DFT-PBEsol run on monoclinic CaMg₂Sb₂ (C2/m) finished: mean linear thermal expansion coefficient at 300 K = 14.04 10⁻⁶/K, mean Grüneisen parameter at 300 K = 1.268, heat capacity at constant pressure at 300 K = 120.10 J/(mol K), entropy at 298.15 K = 180.55 J/(mol K)
r2SCAN, quasi-harmonic to first order, at constant pressure, with the electrons' part, if any run on rhombohedral Mg₃VO₄ (R3̄m) finished: heat capacity at constant pressure at 300 K by r2SCAN = 150.4 J/(mol K)
PET-OMAD-S (machine-learned potential) run on B1 CaSe, at 2 GPa finished: mean linear thermal expansion coefficient at 300 K = 14.67 10⁻⁶/K, mean Grüneisen parameter at 300 K = 1.588, heat capacity at constant pressure at 300 K = 48.34 J/(mol K), entropy at 298.15 K = 68.10 J/(mol K); vs experimental value: CaSe (B1, Fm-3m) at ambient pressure: heat capacity 48.1 J/(mol K) (298.15 K); CaSe (Fm-3m) at ambient pressure: standard entropy 67 J/(mol K) (single crystal, 298 K)
PBEsol, harmonic, at constant volume run on rhombohedral MgNiTi₂O₆ (R3) finished: harmonic heat capacity at 298 K by PBEsol = 187 J/(mol K)
PBEsol, quasi-harmonic to first order, at constant pressure run on ZrAs (Fm-3m) finished: heat capacity at constant pressure at 300 K by PBEsol = 48.6 J/(mol K)
DFT-PBEsol run on B1 LaP, at 6 GPa finished: mean linear thermal expansion coefficient at 300 K = 6.198 10⁻⁶/K, mean Grüneisen parameter at 300 K = 1.200, heat capacity at constant pressure at 300 K = 47.04 J/(mol K), entropy at 298.15 K = 63.04 J/(mol K); vs experimental value: LaP (Fm-3m) at ambient pressure: heat capacity 44.36 J/(mol K) (single crystal, 300 K, relaxation calorimetry)
PET-OMAD-S (machine-learned potential) run on cubic LiF (Fm3̄m), at 10 GPa finished: mean linear thermal expansion coefficient at 300 K = 18.72 10⁻⁶/K, mean Grüneisen parameter at 300 K = 1.417, heat capacity at constant pressure at 300 K = 38.70 J/(mol K), entropy at 298.15 K = 29.38 J/(mol K); vs experimental value: LiF (Fm-3m) at ambient pressure: linear thermal expansion coefficient 34 10⁻⁶/K (single crystal, at 273 or 293 K), Grüneisen parameter 1.6 (low-temperature limit), heat capacity 40.4 J/(mol K) (283 K); LiF (rock-salt, Fm-3m) at ambient pressure: standard entropy 8.523 cal/(mol K)
DFT (LDA) run on cubic NaI (Fm3̄m) finished: mean linear thermal expansion coefficient at 300 K = 36.79 10⁻⁶/K, mean Grüneisen parameter at 300 K = 1.744, heat capacity at constant pressure at 300 K = 51.62 J/(mol K), entropy at 298.15 K = 94.34 J/(mol K); vs experimental value: linear thermal expansion coefficient 44.7 10⁻⁶/K (cubic, single crystal), Grüneisen parameter 1.71 (283 K), heat capacity 52.1 J/(mol K) (298 K), standard entropy 98.53 J/(mol K) (298 K)
PET-OMAD-S (machine-learned potential) run on AlB2-type TiB₂ finished: lowest optical phonon at the zone centre (negative if imaginary) = 503.1 cm⁻¹, mean linear thermal expansion coefficient at 300 K = 5.743 10⁻⁶/K, thermal expansion coefficient across the c axis at 300 K = 2.142 10⁻⁶/K, thermal expansion coefficient along the c axis at 300 K = 12.95 10⁻⁶/K, mean Grüneisen parameter at 300 K = 1.415, heat capacity at constant pressure at 300 K = 44.46 J/(mol K); vs experimental value: linear thermal expansion coefficient 8.1 10⁻⁶/K (commercial ceramic), linear thermal expansion coefficient 6.35 10⁻⁶/K (in the basal plane, 300 to 1073 K, push-rod dilatometry), linear thermal expansion coefficient 8.6 10⁻⁶/K (hexagonal, along c, 298 to 1273 K), heat capacity 44.15 J/(mol K) (298.15 K)
r2SCAN, quasi-harmonic to first order, at constant pressure, with the electrons' part, if any run on orthorhombic GdBiSc₂O₆ (Pmn2₁) finished: heat capacity at constant pressure at 300 K by r2SCAN = 205 J/(mol K)
a learned potential, quasi-harmonic to first order, at constant pressure, on a structure that the potential relaxed and DFT didn't run on Li3BiTe3 (R-3) finished: heat capacity at constant pressure at 300 K by a learned potential = 167.3 J/(mol K)
DFT-PBEsol run on AlIn3Sb4 (P-43m) finished: mean linear thermal expansion coefficient at 300 K = 4.854 10⁻⁶/K, mean Grüneisen parameter at 300 K = 0.556, heat capacity at constant pressure at 300 K = 191.28 J/(mol K), entropy at 298.15 K = 332.64 J/(mol K)
PET-OMAD-S (machine-learned potential) run on Ba2PI (R-3m) finished: lowest optical phonon at the zone centre (negative if imaginary) = 53.21 cm⁻¹, mean linear thermal expansion coefficient at 300 K = 18.75 10⁻⁶/K, mean Grüneisen parameter at 300 K = 1.342, heat capacity at constant pressure at 300 K = 99.68 J/(mol K), entropy at 298.15 K = 192.12 J/(mol K)
DFT-PBEsol run on B2 IrAl (Pm3̄m) finished: mean linear thermal expansion coefficient at 300 K = 7.702 10⁻⁶/K, mean Grüneisen parameter at 300 K = 2.071, heat capacity at constant pressure at 300 K = 45.42 J/(mol K), entropy at 298.15 K = 54.48 J/(mol K)
a learned potential, quasi-harmonic to first order, at constant pressure, on a structure that the potential relaxed and DFT didn't run on rhombohedral La₂Hg₂Cd₁₂Zn₃ (R3̄m) finished: heat capacity at constant pressure at 300 K by a learned potential = 484 J/(mol K)
PET-OMAD-S (machine-learned potential) run on Na (Im-3m) (remark: doubtful) finished: mean linear thermal expansion coefficient at 300 K = 61.63 10⁻⁶/K, mean Grüneisen parameter at 300 K = 1.316, heat capacity at constant pressure at 300 K = 26.34 J/(mol K), entropy at 298.15 K = 49.56 J/(mol K); vs experimental value: linear thermal expansion coefficient 70.6 10⁻⁶/K (bcc, 293.15 K), Grüneisen parameter 1.25 (298 K, from thermal expansion data), heat capacity 28.2 J/(mol K) (298.15 K, evaluated compilation), standard entropy 51.455 J/(mol K) (bcc, 298 K)